MgMnRu2 [R-3m] | GGA-PBEsol | cell length a 4.230 Å | c-axis length 10.33 Å | mass density 8.760 g/cm³ | mean distance to the closest neighbouring atom 2.579 Å
Ti5Cr2C2N5 [R3m], Pb substituting for Ti (site 3 of 5), 20% Pb | GGA-PBEsol | cell length a 3.014 Å | c-axis length 55.24 Å | mean distance between the dopant and its 6 nearest neighbours 2.857 Å | relative change in volume per atom 12.90 %
Sb4Te3 [R-3m], Cr(Sb) center (3-fold site), 1-in-16 replacement | r²SCAN | cell length a 4.323 Å | c-axis length 41.74 Å | mean distance between the dopant and its 3 nearest neighbours 2.878 Å | relative change in volume per atom -3.536 %
Sr2CuO2Cl2 (SCOC) [I4/mmm] | r²SCAN+rVV10 | cell length a 3.947 Å | c-axis length 15.573 Å; vs experiment: a = 3.972, c = 15.613 Å (K2NiF4-type body-centred tetragonal, 300 K, neutron diffraction)
La3Al4Ge2 [C2/m] | r²SCAN | cell length a 11.68 Å | length of lattice vector b 4.334 Å | c-axis length 8.749 Å | mass density 5.088 g/cm³ | mean distance to the closest neighbouring atom 2.771 Å | lattice parameter β (conventional cell) 99.24 deg
ordered Cd0.5Hg0.5Se0.75Te0.25 [P1], Ag(Hg) center (next to 2 Se and 2 Te), 1-in-8 replacement | r²SCAN | cell length a 4.361 Å | length of lattice vector b 7.669 Å | c-axis length 7.680 Å | mean distance between the dopant and its 4 nearest neighbours 2.674 Å | relative change in volume per atom -0.976 %
TlAgSe2 [P-31m] | HSE06+D3 | cell length a 10.027 Å | c-axis length 7.307 Å; vs experiment: a = 9.7, c = 8.25 Å (298 K)
MgZr2N [R3m] | r²SCAN | cell length a 3.294 Å | c-axis length 23.20 Å
In3Se2S2 [R3m] | r²SCAN | cell length a 8.024 Å | c-axis length 19.48 Å
B20 manganese silicide | RPBE | cell length a 4.546 Å; vs experiment: a = 4.558 Å (cubic B20, X-ray diffraction)
CaC2-type lutetium dicarbide | r²SCAN+D4 | cell length a 3.545 Å | c-axis length 6.011 Å; vs experiment: a = 3.563, c = 5.964 Å (CaC2 type, 297 K, neutron diffraction)
PSF3 (trifluorophosphine sulfide) [Pmn21], 6 GPa | HSE06+D3 | cell length a 5.905 Å | length of lattice vector b 5.541 Å | c-axis length 4.392 Å | mass density 2.773 g/cm³ | mean distance to the closest neighbouring atom 1.594 Å | minimum first-shell coordination distance d_min of S 1.848 Å
rhombohedral dibismuth tritelluride [R-3m] | OFR2 | cell length a 4.372 Å | c-axis length 31.583 Å; vs experiment: a = 4.38, c = 30.5 Å (rhombohedral)
monoclinic hafnium(IV) oxide | r²SCAN | cell length a 5.114 Å | length of lattice vector b 5.181 Å | c-axis length 5.296 Å | angle β between lattice vectors a and c 99.49 deg; vs experiment: a = 5.117, b = 5.175, c = 5.291 Å (on the paper's own axes)
Cu2CdGeSe2S2 [P1] | HSE | cell length a 5.584 Å | length of lattice vector b 5.586 Å | c-axis length 6.812 Å | mass density 5.088 g/cm³ | mean distance to the closest neighbouring atom 2.339 Å
ordered GeS0.5Te0.5 [Cm], (100) plane strained biaxially by +1.5% | GGA-PBEsol | cell length a 7.053 Å | length of lattice vector b 4.040 Å | c-axis length 6.901 Å | mass density 5.481 g/cm³ | mean distance to the closest neighbouring atom 2.598 Å | minimum first-shell coordination distance d_min of Ge 2.487 Å